Computed values

With rev-vdW-DF2, we obtain for CdSbAs (R3m) a net magnetic moment of 0.0 μB per atom.

With r2SCAN+U, we obtain for CuCr2O6 (P-1) a net magnetic moment of 0.0 μB per atom.

With r²SCAN, we obtain for a (110) slab of Co4Ga3Ge (P4/mmm) (4.0 Å thick film) a net magnetic moment of 0.7 μB per atom.

Calculations on TaOsZnAl (F-43m) with HSE yield a net magnetic moment of 0.0 μB per atom.

With r²SCAN, we obtain for GdAu2Zn3 (P6/mmm) a net magnetic moment of 1.2 μB per atom.

Calculations on Hf2Co4Ga3 (C2/m) with r²SCAN yield a net magnetic moment of 0.2 μB per atom.

Calculations on Na2NiO2 (Cmc21) with r2SCAN+U yield a net magnetic moment of 0.0 μB per atom.

Calculations on α-NF3 (Pnma) with r2SCAN+rVV10 yield a net magnetic moment of 0.0 μB per atom.

With GGA-PBEsol, we obtain for BaMn2BiAs (I4mm) (remark: not the ground state) a net magnetic moment of 0.9 μB per atom.

Calculations on CrNiP (P-62m) with r²SCAN yield a net magnetic moment of 1.0 μB per atom. As measured, CrNiP (Pnma) has a saturation moment per atom of 0.272 μB (polycrystal, 4.2 K, SQUID magnetometry).

Calculations on MnP2O7 (P-1) with r2SCAN+U yield a net magnetic moment of 0.0 μB per atom.

Calculations on MnGeSe4 (P2/m) with r2SCAN+rVV10 yield a net magnetic moment of 0.0 μB per atom.

Calculations on La4FeSb2Se10 (Pbcm) with PBE+U (remark: in its own antiferromagnetic order) yield a net magnetic moment of 0.0 μB per atom.

Calculations on Cu5ScO4 (Pbcn) with r²SCAN yield a net magnetic moment of 0.0 μB per atom.

Calculations on FeVO3 (R-3) with r2SCAN+U yield a net magnetic moment of 0.6 μB per atom. In experiments on FeVO3 (phase not stated), the saturation moment per atom is 0.03 μB (4.2 K, at 11 kG, weak net moment, vibrating coil magnetometer).

With r2SCAN+rVV10, we obtain for ordered MgSe0.5S0.5 (R-3m) a net magnetic moment of 0.0 μB per atom.